Formula; Space group; Case; lab value; Functional; Remark; Result
triclinic Eu₂SiO₄(CO₃); #2; -; -; DFT-r2SCAN; -; "minimum carbon–oxygen bond distance d_min 1.27 Å; minimum silicon–oxygen bond distance d_min 1.62 Å; minimum europium–oxygen bond distance d_min 2.31 Å"
orthorhombic Y₂ScSbO₇; #74; -; -; DFT-r2SCAN; -; "Δa/a0 in percent at a ΔV/V0 of 1% 0.38; percentage b-axis strain at 1% volumetric strain 0.29; linear strain along c (%) per 1% increase in volume 0.33"
TiN(100) on top of cubic C(111); -; -; -; r2SCAN+rVV10; -; shortest interfacial contact distance 2.23 Å
CuAl2-type dimolybdenum boride; -; -1.5% equibiaxial strain in (100); -; PBEsol+DMFT; -; "maximum long-time d-shell magnetic moment in the paramagnetic phase 0.112 μ_B; largest unscreened (instantaneous) d-shell local moment 1.733 μ_B; mass enhancement factor 1.095"
trigonal Ga₄Al₂O₉; #165; T = 600 K; -; DFT-r2SCAN; -; "heat-carrier mean free path (median) 31 nm; thermal-conductivity-weighted median phonon group velocity 4.5 km s⁻¹; median relaxation time of heat-carrying phonons 6.8 ps"
tetragonal Sr₂InTaO₆; #87; vacancy on the In sublattice (V_{In}), in the growth environment that most promotes this defect; -; r2SCAN with HSE06 band edges; The perfect crystal gains by a distortion that a defect or a carrier set off in another calculation, so it is probably unstable at 0 K, and these numbers are for the undistorted form; formation energy with the Fermi level at midgap 0.26 eV
cubic Cs₂ZnGeCl₆; #225; -; -; r2SCAN+rVV10; -; volume 26.6 Å³/atom
tetragonal Co₃Ni₄; #139; -; -; DFT-r2SCAN; -; "rms atomic displacement of cobalt per Cartesian direction at 0 K 0.039 Å; rms atomic displacement of nickel per Cartesian direction at 0 K 0.038 Å"
Al2Mo3O12; Pbcn; Mo on Al's site; -; r2SCAN with HSE06 band edges; -; "unpaired-electron count n_unp at a net charge of +3 0.00; unpaired-electron count n_unp at a net charge of +2 1; unpaired-electron count n_unp at a net charge of +1 2; unpaired-electron count n_unp at a net charge of 0 3; unpaired-electron count n_unp at a net charge of -1 2; unpaired-electron count n_unp at a net charge of -2 1"
tetragonal CrIr₂Zn(110) surface; #123; 5.8 Å thin film; -; DFT-PBEsol; doubtful; "mean NN distance 2.537 Å; distance between the top and bottom atomic planes of the slab 4.338 Å; minimum nearest-neighbour distance 2.449 Å"
orthorhombic Ba₂CaLaFe₄O₁₀; #47; -; -; r2SCAN+U; -; ΔEf -2.49 eV/atom
orthorhombic magnesium tetraboride (MgB₄); #62; +1.2% equibiaxial strain in (001); -; PET-OMat-S (machine-learned potential); -; "strain-induced change in total energy 2.295 meV atom⁻¹; average in-plane stress (σxx + σyy)/2 (tensile > 0) 3.374 GPa"
orthorhombic HfPdAu₂(001) surface; #59; 20.0 Å thin film; -; DFT-r2SCAN; -; work function Φ 4.56 eV
MgZn7Se8; F-43m; Al on Mg's site, in the growth that favours it most; -; r2SCAN with HSE06 band edges; -; formation energy with the Fermi level at midgap -0.56 eV
Li2PdRhF8; Cmmm; -; -; DFT-r2SCAN; -; "E above hull 16 meV atom⁻¹; crystal binding energy relative to isolated atoms 3.81 eV/atom; ρ 4.60 g cm⁻³"
Ag2PbRhF8; P2/m; -; -; DFT-HSE06; -; theoretical band gap in one spin channel 3.52 eV
AgCu(SO4)2; R-3; -; -; r2SCAN+U; -; "E above hull 78 meV atom⁻¹; ρ 4.41 g cm⁻³"
ZrTiO4; I41md; -; ZrTiO4 (columbite-type (alpha-PbO2), disordered cations, Pbcn): bulk modulus = 144 GPa (ceramic, 300 K, high-pressure x-ray diffraction); DFT-r2SCAN; -; incompressibility 223 GPa
orthorhombic lanthanum orthophosphate (LaPO₄); #63; -; -; DFT-r2SCAN; -; electron band mass 25.00 m_e
ZrSi2 on Si(001), with segregated Mo; -; -; -; DFT-r2SCAN; -; interfacial energy σ 0.95 J m⁻²
orthorhombic La₂Ni₉Al₁₆; #71; -; -; DFT-r2SCAN; -; "mean atoms-in-molecules (AIM) charge on La 1.40 e; mean atoms-in-molecules (AIM) charge on Ni -2.83 e; mean atoms-in-molecules (AIM) charge on Al 1.42 e"
monoclinic KV(SO₄)₂(100) surface; #12; outermost layer O, subsurface O; -; r2SCAN+U; -; displacement of surface oxygen atoms away from the middle of the slab -0.04 Å
monoclinic Rh₈Pt₂Al; #12; -; -; DFT-r2SCAN; -; "density of states at the Fermi energy including spin-orbit interaction 1.14 per eV per atom; E_coh with spin-orbit coupling 5.30 eV/atom"
Ag4HfTe4; I-42m; -; -; r2SCAN+rVV10; -; "electron effective mass in the ab plane 0.59 m_e; c-axis electron effective mass 1.4 m_e"